Benchmark for orthorhombic ZnSb (Pbca)

Highest zone-center phonon (calculated without LO-TO splitting). Calculations give 200.1 cm⁻¹ with MACE-MPA-0+D3(BJ) (machine-learned potential), 196 cm⁻¹ with r2SCAN meta-GGA and 201.9 cm⁻¹ with DFT (PBEsol). Experiment gives 195 cm⁻¹ (orthorhombic, single crystal, infrared reflectivity).

Transverse speed of sound. Calculations give 2.2 km/s with DFT (PBEsol), 2.11 km/s with rVV10, 2.15 km/s with revPBE+D3, 2.2 km/s with AM05, 2.15 km/s with rev-vdW-DF2, 2.35 km/s with r2SCAN meta-GGA, 2.16 km/s with optB86b-vdW, 2.2 km/s with MS2, 2.36 km/s with r²SCAN+D3, 1.52 km/s with vdW-DF2, 2.14 km/s with DFT (PBE), 2.27 km/s with DFT-LDA, 2.1 km/s with RPBE and 2.27 km/s with SCAN. Measurements give 2.25 km/s (at room temperature, from ultrasonic elastic constants).

Band gap. Calculations give 0.73 eV with r²SCANh, 0.00 eV with RPBE, 0.34 eV with r²SCAN+rVV10, 0.64 eV with TASK, on the r²SCAN structure, 1.11 eV with PBE0, 0.00 eV with optB88-vdW, 0.00 eV with DFT-LDA, 0.14 eV with GLLB-SC, on the r²SCAN structure, 0.00 eV with DFT (PBE), 0.00 eV with DFT (PBEsol), 0.62 eV with HSE06 hybrid DFT, 0.36 eV with r²SCAN+D3, 0.36 eV with r2SCAN meta-GGA and 0.00 eV with optB86b-vdW. Measurements give 0.5 eV (orthorhombic, indirect) and 0.56 eV (orthorhombic, 0 K).

Lattice thermal conductivity at 300 K. Calculations give 2.6 W/(m K) with r2SCAN meta-GGA, 2.95 W/(m K) with Boltzmann equation in PET-MAD, on a structure that the potential relaxed and DFT didn't, by the Boltzmann equation in a learned potential and 2.54 W/(m K) with Boltzmann equation in r²SCAN. Measurements give 0.03 W/(cm K), or 3 W/(m K) (thermal conductivity, 298 K, electrical conductivity 556 S/cm) and 1.6 W/(m K) (thermal conductivity, thermoelectric material).

Formation energy. Calculations give -0.112 eV/atom with PBE0, -0.029 eV/atom with DFT (PBE), 0.005 eV/atom with DFT-LDA, -0.016 eV/atom with SCAN, -0.1 eV/atom with HSE06 hybrid DFT, -0.072 eV/atom with r2SCAN meta-GGA, -0.086 eV/atom with LAK, -0.022 eV/atom with SevenNet-0 (machine-learned potential), -0.055 eV/atom with r²SCAN+rVV10, 0.027 eV/atom with PET-OMat-S+D3(BJ) (machine-learned potential), -0.051 eV/atom with r²SCAN+D3, -0.059 eV/atom with BLYP, -0.021 eV/atom with MACE-MPA-0 (machine-learned potential) and -0.07 eV/atom with r²SCAN, corrected for spin-orbit coupling. In the lab it is -15 kJ/mol, or -0.08 eV/atom (formation enthalpy, 298 K, thermochemical tables), -3.6 kcal/mol, or -0.0781 eV/atom (formation enthalpy, 298 K) and -3.5 kcal/mol, or -0.0759 eV/atom (formation enthalpy, 298 K).

Mean speed of sound. Calculations give 2.61 km/s with r2SCAN meta-GGA. Measurements give 2.462 km/s (polycrystal, 295 K, Debye average of ultrasonic speeds).

Debye temperature. Calculations give 253 K with MS2, 244 K with optB86b-vdW, 232 K with RPBE, 252 K with AM05, 235 K with revPBE, 267 K with PBE0, 253 K with DFT (PBEsol), 263 K with HSE06 hybrid DFT, 263 K with DFT-LDA, 279 K with r²SCAN0, 235 K with rVV10, 241 K with DFT (PBE), 259 K with SCAN and 266 K with r2SCAN meta-GGA. Experiment gives 248 K (orthorhombic ZnSb, single crystal, calorimetric, heat capacity) and 225 K (orthorhombic, 80 K).

Shear modulus. Calculations give 36 GPa with r²SCAN+D4, 34.9 GPa with DFT-LDA, 35.1 GPa with r2SCAN meta-GGA, 34 GPa with HSE06 hybrid DFT, 23.5 GPa with BLYP, 28.4 GPa with DFT (PBE), 26.8 GPa with rVV10, 35.9 GPa with r²SCAN+rVV10, 30.5 GPa with vdW-DF-cx, 29.4 GPa with vdW-DF3-opt2, 34.9 GPa with PBE0, 29.4 GPa with optB86b-vdW, 31.7 GPa with DFT (PBEsol) and 30.6 GPa with PBE+D3. Measurements give 32.16 GPa (single crystal, 300 K, Hill average of ultrasonic elastic constants), 32.2 GPa (at 300 K, from ultrasonic elastic constants) and 30.6 GPa (polycrystal, 295 K, from ultrasonic speeds and density).

Bulk modulus. Calculations give 53.5 GPa with AM05, 63.2 GPa with HSE06+D3, 47.4 GPa with DFT (PBE), 50.7 GPa with vdW-DF3-opt2, 59.1 GPa with revPBE+D3, 54.7 GPa with PBE0, 48.8 GPa with rev-vdW-DF2, 57.8 GPa with r²SCAN+D4, 55.3 GPa with r2SCAN meta-GGA, 61.9 GPa with DFT-LDA, 58.8 GPa with r²SCAN+D3, 53.5 GPa with HSE06 hybrid DFT, 59.5 GPa with HSEsol and 56.6 GPa with DFT (PBEsol). Experiment gives 54.8 GPa (roughly, at 300 K, from ultrasonic elastic constants) and 54.75 GPa (single crystal, 300 K, Hill average of ultrasonic elastic constants).

Volume. Calculations give 23.14 Å³/atom with DFT-LDA, 26.21 Å³/atom with RPBE, 23.7 Å³/atom with OFR2, 24.45 Å³/atom with r2SCAN meta-GGA, 23.91 Å³/atom with PBE+D3, 26.15 Å³/atom with BEEF-vdW, 23.8 Å³/atom with DFT (PBEsol), 25.52 Å³/atom with MACE-MPA-0 (machine-learned potential), 24.31 Å³/atom with r²SCAN0, 24.05 Å³/atom with r²SCAN+rVV10, 24.69 Å³/atom with HSE06 hybrid DFT, 25.22 Å³/atom with DFT (PBE), 25.15 Å³/atom with optB88-vdW and 24.62 Å³/atom with PBE0. Experiment gives 24.41 Å³/atom (diffraction).